Simulation summary

BaZr4(PO4)6 [R-3, rhombohedral], for T = 300 K
functional: DFT (r2SCAN)
median free path (heat carriers): 2.2 nm

Ca2Pd2Sn [C2/c, monoclinic]
functional: DFT (r2SCAN)
interband ε2 (3 eV): 6.8
interband ε2 (5 eV): 5.6

ferroelectric LiNbO3 [R3c, rhombohedral], Nb 3d5/2 core level
functional: hybrid DFT (HSE06)
binding energy from the valence band top: 202.68 eV

orthorhombic GdMnO3
functional: r2SCAN+U
magnetic moment: 0.60 μB per atom

LiCu2AsS4 [I-42m, tetragonal]
functional: DFT (r2SCAN)
distance to the next valence band: 0.00 eV

Co2TiGe [P6_3/mmc, hexagonal]
functional: DFT (r2SCAN)
magnetic moment: 0.00 μB per atom
observed: Co2TiGe (L2_1 Heusler, Fm-3m): saturation moment per atom 0.485 μB (5 K, SQUID magnetometry)

HfZrO4 [P-1, triclinic]
functional: DFT (r2SCAN)
hydrostatic bulk modulus: 185 GPa

Zr2NbVN4 [P3m1]
functional: HISS
remark: doubtful: the average over energy may be far from the value at the Fermi level itself, and can even change the other way
density of states within about 0.2 eV of the Fermi level: 0.188 states/eV per atom

EuAgSn3 [I4mm, tetragonal]
functional: WC
magnetic moment: 1.39 μB per atom

Pd2PtSe4 [Imma]
functional: DFT (r2SCAN)
states at the Fermi level per eV per atom of its element (Pd 4d): 0.38
states at the Fermi level per eV per atom of its element (Pt 5d): 0.12
states at the Fermi level per eV per atom of its element (Se 4p): 0.34

Mg2B25 [P-4n2, tetragonal]
functional: DFT (r2SCAN)
remark: metallic, and in good metals electrons carry most of the heat
bulk over shear modulus: 1.04
longitudinal sound speed: 13.5 km/s
transverse sound speed: 8.77 km/s
mean sound speed: 9.62 km/s
Debye temperature: 1452 K
minimum lattice thermal conductivity: 4.4 W/(m K)

Ca3Al3Ge2NbO14 [P321, trigonal], at the lattice parameters of Ca3Al3Si2NbO14
functional: DFT-PBEsol
shear modulus (Hill average): 36.99 GPa
Young's modulus (Hill average): 100.8 GPa
elastic constant C11: 151.4 GPa
elastic constant C12: 98.44 GPa
elastic constant C13: 91.23 GPa